The ionization potential is 520 kJ/mol for lithium, 900 kJ/mol for beryllium, 801 kJ/mol for boron, 1086 kJ/mol for carbon, 1402 kJ/mol for nitrogen, 1314 kJ/mol for oxygen, 1681 kJ/mol for fluorine, 2081 kJ/mol for neon, 496 kJ/mol for sodium and 738 kJ/mol for magnesium.